Computed values

| Compound | Symmetry | Case | lab value | Theory | Remark | Result |
|---|---|---|---|---|---|---|
| Ni5SiTe2 | I4/mmm | - | - | r²SCAN+rVV10 | - | shear modulus 39.4 GPa; Young's modulus 94.8 GPa; Poisson ratio 0.20; density 7.70 g/cm³; hydrostatic bulk modulus 49.7 GPa; universal anisotropy index 1.1 |
| LaPdCuGa2 | I-4m2 | - | - | DFT (r2SCAN) | - | states at the Fermi level per eV per atom of its element (La 5d) 1.49; states at the Fermi level per eV per atom of its element (La 4f) 0.093; states at the Fermi level per eV per atom of its element (Pd 4d) 0.41; states at the Fermi level per eV per atom of its element (Cu 3d) 0.20; states at the Fermi level per eV per atom of its element (Ga 4s) 0.069; states at the Fermi level per eV per atom of its element (Ga 4p) 0.86 |
| FeCo6Ga3 | P21/m | - | - | hybrid DFT (HSE06) | - | calculated band gap 0.0 eV |
| orthorhombic B1 Pd3 | Pnma, no. 62 | - | - | DFT (r2SCAN) | - | plasma frequency 4.42 eV; rms Fermi velocity 5.21 ×10⁵ m/s; resistivity times mean free path 13.8 ×10⁻¹⁶ Ω m²; lowest plasma frequency 3.60 eV; highest plasma frequency 4.85 eV; resistivity times mean free path along best axis 12.0 ×10⁻¹⁶ Ω m² |
| hexagonal LaP₃O₉·3H₂O | P6̄, no. 174 | (202̄1) surface | - | r²SCAN+rVV10 | - | surface energy 0.6 J/m² |
| cubic Pt1 Sb1 Te1 | P2₁3, no. 198 | compare: mixture | - | RPBE | - | volume in RPBE 24.96 Å³ per atom; formation energy in RPBE -0.367 eV per atom |
| tetragonal Cr1 Ir9 W2 | P4/mmm, no. 123 | - | - | DFT (r2SCAN) | - | field gradient Vzz (W) 0.24 ×10²¹ V/m²; field gradient's asymmetry (W) 0.00; field gradient Vzz (Cr) 0.86 ×10²¹ V/m²; field gradient's asymmetry (Cr) 0.00; quadrupole coupling size (Cr) 3.12 MHz; highest NQR line (Cr) 1.56 MHz |
| Ca₀.₅Pb₀.₅Sn₀.₇₅Ti₀.₂₅O₃/KSb₀.₇₅Ta₀.₂₅O₃ heterojunction, pseudomorphic on Ca₀.₅Pb₀.₅Sn₀.₇₅Ti₀.₂₅O₃(001) | - | - | - | a dielectric-dependent hybrid + SOC | this method failed a lab check: barrier for electrons | electron barrier from the first layer into the second -1.991 eV |
| tetragonal Cu8 Si1 Sn1 | P4/m, no. 83 | - | - | DFT-PBEsol | - | calculated band gap 0.0 eV |
| Ag5BiS4 | Immm | - | - | DFT (r2SCAN) | - | mean Bader charge (Ag) 0.41 e; mean Bader charge (Bi) 1.38 e; mean Bader charge (S) -0.85 e |
| rhombohedral Pd3 Pt1 Sc2 | R3̄m, no. 166 | on the lattice of Sc2Co3Pt | - | DFT (r2SCAN) | - | density of states within about 0.2 eV of the Fermi level 0.608 states/eV per atom |
| monoclinic K1 Na2 O1 P1 S3 | Cm, no. 8 | - | - | DFT (r2SCAN) | - | energy above hull 26 meV/atom; cohesive energy 3.68 eV/atom; density 2.16 g/cm³ |
| orthorhombic Ga2 Mg3 Zn3 | Cmcm, no. 63 | - | - | DFT (r2SCAN) | - | lattice constant a 4.182 Å; lattice constant b 10.14 Å; lattice constant c 13.45 Å; density 4.757 g/cm³; mean distance to the nearest neighbour 2.623 Å; shortest distance between two atoms 2.471 Å |
| BaNiIn6 | P4/mmm | - | - | DFT (r2SCAN) | - | states at the Fermi level per eV per atom of its element (Ba 5d) 0.36; states at the Fermi level per eV per atom of its element (Ni 3d) 0.32; states at the Fermi level per eV per atom of its element (In 5s) 0.044; states at the Fermi level per eV per atom of its element (In 5p) 0.26 |
| c-HfO₂ | - | - | HfO2 (P21/c): shear modulus 109.2 GPa (powder, sonic resonance at room temperature); HfO2 (monoclinic, P21/c): Young's modulus 240 GPa (298 K) | r²SCAN+rVV10 | - | shear modulus 125 GPa; Young's modulus 325 GPa |
| orthorhombic Ga1 Na2 O3 Rb1 | Cmcm, no. 63 | - | - | r²SCAN shifted to the HSE06 gap | - | refractive index at long wavelengths 1.68; electronic permittivity 2.82; refractive index at 589 nm 1.71; birefringence at long wavelengths 0.019; birefringence at 589 nm 0.020; Abbe number 33 |
| Pd6Au5Te | Immm | - | - | DFT (r2SCAN) | - | plasma frequency 4.15 eV; rms Fermi velocity 5.91 ×10⁵ m/s; resistivity times mean free path 17.8 ×10⁻¹⁶ Ω m²; lowest plasma frequency 3.86 eV; highest plasma frequency 4.51 eV; resistivity times mean free path along best axis 16.4 ×10⁻¹⁶ Ω m² |
| La3GeSe2 | Immm | - | - | r²SCAN+rVV10 | - | field gradient Vzz (Ge) 2.59 ×10²¹ V/m²; field gradient's asymmetry (Ge) 0.61; quadrupole coupling size (Ge) 12.3 MHz; highest NQR line (Ge) 1.98 MHz; field gradient Vzz (Se) -1.36 ×10²¹ V/m²; field gradient's asymmetry (Se) 0.79 |
| orthorhombic Cs1 F5 Ni1 Pd1 | Imma, no. 74 | - | - | r²SCAN+U | - | electrons per atom (filled shells, F 2p) 5.7; band centre from the valence band top (filled shells, F 2p) -4.81 eV |
| hexagonal Au1 Br2 K1 | P6₃/mmc, no. 194 | - | - | HISS+SOC | - | calculated smallest direct gap 4.720 eV; hole mass (harmonic mean over directions) 1.669 m_e; shear modulus (Hill average) 1.53 GPa; Young's modulus (Hill average) 4.34 GPa; elastic constant C11 9.52 GPa; elastic constant C12 5.94 GPa |
| Nb12PdGa3 | Pmmm | - | - | DFT (r2SCAN) | - | states at the Fermi level per eV per atom of its element (Nb 4d) 1.44; states at the Fermi level per eV per atom of its element (Pd 4d) 0.55; states at the Fermi level per eV per atom of its element (Ga 4s) 0.042; states at the Fermi level per eV per atom of its element (Ga 4p) 0.35 |
| rhombohedral Al₄C₃(0001) deposited on trigonal Ge₂Sb₂Te₅(0001) | - | - | - | r²SCAN+rVV10 with HSE06 band edges | - | valence offset (film less substrate) 0.0179 eV; conduction offset (film less substrate) 1.83 eV |
| D03 FeCo₃ | - | (331) surface | - | DFT (r2SCAN) | - | work function 4.5 eV |
| tetragonal Hg1 Mg1 Te2 | I4̄2d, no. 122 | - | - | HSE06 + SOC | - | undoped Seebeck coefficient (a, 900 K) -487 μV/K; undoped Seebeck coefficient (c, 900 K) -457 μV/K |
| monoclinic Cu2 O4 Ru1 | P2/m, no. 10 | - | - | DFT (r2SCAN) | - | largest atomic moment 0.88 μB; magnetisation 0.00 T |
| CdFe2S4 | I-42m | - | - | r²SCAN+rVV10 | - | density 3.85 g/cm³; energy above competing phases 107 meV/atom; cohesive energy 3.87 eV/atom |
| orthorhombic La4 P1 Zn5 | Cmcm, no. 63 | - | - | DFT (r2SCAN) | the magnetic order is undecided | magnetic moment 0.2 μB per atom |
| cubic Ga5 O12 Y3 | Ia3̄d, no. 230 | Y on the Ga site, site 16a at 0 0 0 | - | r²SCAN with HSE06 band edges | - | emission width at 300 K (electron capture at charge +1) 0.70 eV |
| hexagonal Ru₇B₃(0001)/trigonal SrZn₂As₂(0001) | - | - | - | r²SCAN+rVV10 | - | shortest distance across 2.38 Å; interface dipole 0.488 eV |
| SrSbTeO6 | P-31c | - | - | DFT (r2SCAN) | - | field gradient Vzz (Sr) -2.86 ×10²¹ V/m²; field gradient's asymmetry (Sr) 0.05; quadrupole coupling size (Sr) 21.1 MHz; highest NQR line (Sr) 3.52 MHz; field gradient Vzz (Sb) 3.98 ×10²¹ V/m²; field gradient's asymmetry (Sb) 0.00 |
| tetragonal Gd1 Pd2 Si2 | I4/mmm, no. 139 | - | - | DFT (r2SCAN) | - | quadrupole coupling size (Pd) 18.1 MHz; highest NQR line (Pd) 5.44 MHz; field gradient Vzz (Si) 0.89 ×10²¹ V/m²; field gradient's asymmetry (Si) 0.04 |
| Ta2VPt | Ama2 | - | - | DFT (r2SCAN) | - | field gradient Vzz (V) -1.31 ×10²¹ V/m²; quadrupole coupling size (V) 1.65 MHz; highest NQR line (V) 0.354 MHz |